Ni₅Ga₂N in Cmmm by r²SCAN => shear elastic modulus 61 GPa, modulus of elasticity in tension 166 GPa
C14H18Ag2Cl4N2 in C2/m, +1.5% biaxial strain in the (001) plane by r2SCAN+D3(BJ) => E_strained − E_unstrained 0.413 meV/atom, mean in-plane stress σ_∥ (positive = tensile) 0.390 GPa
MnPt₃O₈ in R3̄m, (0001) slab, top layer 4 O, then MnPt₃ by r2SCAN+rVV10 => sphere-integrated magnetisation of the outermost manganese atoms 2.64 μB
Rb₂TlNpF₈ in I4̄m2 by r²SCAN => energy above the convex hull 33 meV/atom, atomization energy per atom 4.44 eV per atom, theoretical density 5.56 g/cm³, ΔE_f with SOC -3.192 eV per atom
ordered Cd₀.₅Zn₀.₅O in Pmn2₁ by r2SCAN + spin-orbit coupling (remark: The undoped crystal's own electrons and holes change the coefficient by 10 μV/K or more up to 10¹⁹ per cm³ at 600 K and up to 10²⁰ at 900 K, and the second set's often at heavier doping and lower temperature too. Those values, of which some even have their sign reversed, hang on the gap, and on giving electrons and holes the same relaxation time. r2SCAN usually makes a gap too narrow. HSE06 gives these bands a gap of 1.47 eV) => ratio of a-axis electrical conductivity to relaxation time at room temperature without doping 0.0016 ×10¹⁸ per Ω m s, ratio of a-axis electrical conductivity to relaxation time at 600 K without doping 0.17 ×10¹⁸ per Ω m s, ratio of a-axis electrical conductivity to relaxation time at 900 K without doping 0.90 ×10¹⁸ per Ω m s, intrinsic electrical conductivity in the b direction divided by the relaxation time at room temperature 0.0019 ×10¹⁸ per Ω m s, intrinsic electrical conductivity in the b direction divided by the relaxation time at 600 K 0.19 ×10¹⁸ per Ω m s, intrinsic electrical conductivity in the b direction divided by the relaxation time at 900 K 1.0 ×10¹⁸ per Ω m s
SrMgPd in Pnma by r²SCAN => ρλ product along the least favorable axis 25.1 ×10⁻¹⁶ Ω m²
amorphous Sb40Se55S5 by r2SCAN+rVV10 (remark: a learned potential made the glass) => high-frequency relative permittivity (ε_∞) 10.5, ε(0) 34.7
ZnPd5Al4 in P4/mmm by PET-OMat-S (machine-learned potential) => average volume per atom 14.5 Å³/atom
calcium-ferrite-type CaGa2O4 in Pnma by r²SCAN => calcium electric field gradient (V_zz) -1.62 ×10²¹ V/m², η of the EFG at Ca 0.33, size of the Ca NMR quadrupolar coupling C_Q 1.60 MHz, frequency of the uppermost Ca NQR line 0.340 MHz
A15 Cr₃Ge by r²SCAN => volume-specific absorption cross-section σ_abs/V of a small sphere in H₂O (400–700 nm) 10 μm²/μm³, volume-specific absorption cross-section σ_abs/V of a small sphere in H₂O (700–1350 nm) 3.6 μm²/μm³
YCu₂Ga₅ in Immm by r²SCAN => ⟨V_Bader⟩(Y) 16.9 Å³, ⟨V_Bader⟩(Cu) 15.4 Å³, ⟨V_Bader⟩(Ga) 17.1 Å³
SrCuSi in P6₃/mmc by r²SCAN => average volume per atom 22.6 Å³/atom
Rb₃Ca₂Br₇ in I4/mmm by r2SCAN+rVV10 => energy above the convex hull 35 meV/atom, atomization energy per atom 3.59 eV per atom, theoretical density 3.36 g/cm³
Lu₂Hf₂O₇ in C2/m, at 300 K by r²SCAN => intragrain lattice thermal conductivity along a for a grain size of 100 nm 3.3 W/mK, b-axis κ_ph within one 100 nm crystallite 3.0 W/mK, single-grain lattice thermal conductivity κ_l (c axis, 100 nm grain) 2.9 W/mK
Ba₆Ni₇F₂₆ in Immm by r2SCAN+U => N_V (300 K) 3.4e+20 cm⁻³, ΔE to next VB (same spin) 0.01 eV, splitting between the highest spin-up and highest spin-down valence states 0.15 eV
Ca₆Ni₅O₁₅ in P2₁ by r2SCAN+U and HSE06 (remark: signs depend on the cell's orientation) => piezoelectric strain tensor component d14 0.6 pC/N, piezoelectric strain tensor component d16 -2.2 pC/N, piezoelectric strain tensor component d21 -0.3 pC/N, piezoelectric strain tensor component d22 1.8 pC/N, piezoelectric strain tensor component d23 -1.1 pC/N, piezoelectric strain tensor component d25 -1.5 pC/N
beta-GaS in P63/mmc by optB86b-vdW => elastic stiffness coefficient c33 37.2 GPa, elastic stiffness coefficient c44 10.3 GPa, elastic stiffness coefficient c66 40.8 GPa; vs expt.: C33 36 GPa (295 K, ultrasound), C44 9.96 GPa, C66 44.3 GPa (Brillouin scattering by Polian et al.)
AuNiSb in F-43m by MACE-MPA-0 (machine-learned potential) => bulk elastic modulus 98 GPa
Sr₂Cu₃AgSb₄ in P4̄m2 by r²SCAN => n(Cu 3d) per atom summed over filled states 9.8, centroid of the occupied Cu 3d PDOS (E_F = 0) -3.08 eV, n(Ag 4d) per atom summed over filled states 9.8, centroid of the occupied Ag 4d PDOS (E_F = 0) -5.12 eV, n(Sb 5s) per atom summed over filled states 1.8, centroid of the occupied Sb 5s PDOS (E_F = 0) -9.53 eV
SrIn₂PbCl₆ in R3, on the lattice of CaIn2PbCl6 by PBEsol (remark: without LO-TO splitting) => ω_max(Γ) 245 cm^-1
amorphous InGaOx (In:Ga = 60:40) by r2SCAN with HSE06's shift (remark: a learned potential made the glass) => n at 633 nm 2.058
CsHgScSe3 in Cmcm by r2SCAN+rVV10 => cesium electric field gradient (V_zz) 8.01 ×10²¹ V/m², η of the EFG at Cs 0.20, size of the Cs NMR quadrupolar coupling C_Q 0.665 MHz, frequency of the uppermost Cs NQR line 0.142 MHz, scandium electric field gradient (V_zz) 2.52 ×10²¹ V/m², η of the EFG at Sc 0.04
chalcopyrite ZnSiP₂, Se_Si center, 1 in 8 by SCAN+rVV10 => computed largest gap near E_F 0.435 eV, computed energy of the lowest unoccupied state relative to the highest occupied state 0.435 eV; vs expt.: undoped ZnSiP2 (I-42d): band gap 2.14 eV (124 K, pseudodirect or indirect, weak, E perpendicular to c, possibly defect-related, absorption)
Ag₃Bi₃TiS₈ in R3̄m, conduction electrons by HSE06 + spin-orbit coupling => thermoelectric power (TEP) at 900 K with doping of 1e+18 per cubic centimetre 94 uV/K, thermoelectric power (TEP) at 900 K with doping of 1e+19 per cubic centimetre -520 uV/K, thermoelectric power (TEP) at 900 K with doping of 1e+20 per cubic centimetre -360 uV/K, thermoelectric power (TEP) at 900 K with doping of 1e+21 per cubic centimetre -183 uV/K
CaBe2Ge2-type LaNi₂As₂ by r²SCAN => theoretical density 7.92 g/cm³, E_compound − E_competing phases 10 meV/atom, atomization energy per atom 4.72 eV per atom, N(E_F) 0.38 per eV per atom
FeRuP₄ in P2/m by HSE06 + spin-orbit coupling => intrinsic electrical conductivity in the most conductive direction divided by the relaxation time at 600 K 0.00019 ×10¹⁸ per Ω m s, intrinsic electrical conductivity in the most conductive direction divided by the relaxation time at 900 K 0.014 ×10¹⁸ per Ω m s, second-highest principal conductivity over scattering time at 600 K without doping 0.00017 ×10¹⁸ per Ω m s, second-highest principal conductivity over scattering time at 900 K without doping 0.012 ×10¹⁸ per Ω m s, undoped conductivity-to-relaxation-time ratio in the third most conductive principal direction at 600 K 0.00017 ×10¹⁸ per Ω m s, undoped conductivity-to-relaxation-time ratio in the third most conductive principal direction at 900 K 0.011 ×10¹⁸ per Ω m s
Cr(BF₄)₂ in C2/m by r2SCAN+U+rVV10 => average volume per atom 11.3 Å³/atom
TaCo₅ in Cmmm, no spin by PBEsol => unit-cell parameter a 3.540 angstrom, unit cell dimension b 10.59 angstrom, lattice constant c 3.532 angstrom, theoretical density 11.93 g/cm³, mean nearest-neighbour distance 2.429 angstrom
MnAl₂SeS₃ in P1 by r²SCAN => nearest-neighbour bond length d(Al–S) 2.26 angstrom, nearest-neighbour bond length d(Al–Se) 2.38 angstrom, nearest-neighbour bond length d(Mn–S) 2.42 angstrom
RbBaPO4 in Pnma by r²SCAN => average volume per atom 16.2 Å³/atom
Ba4IrO6 in R-3c, (11-20) surface, ending in 2 Ba over 2 O by r²SCAN => E_surf 0.70 J m-2
NaMgZnBO₃Br₂ in R3 by vdW-DF-cx (remark: doubtful) => hole effective mass (harmonic mean over directions) 3.362 m₀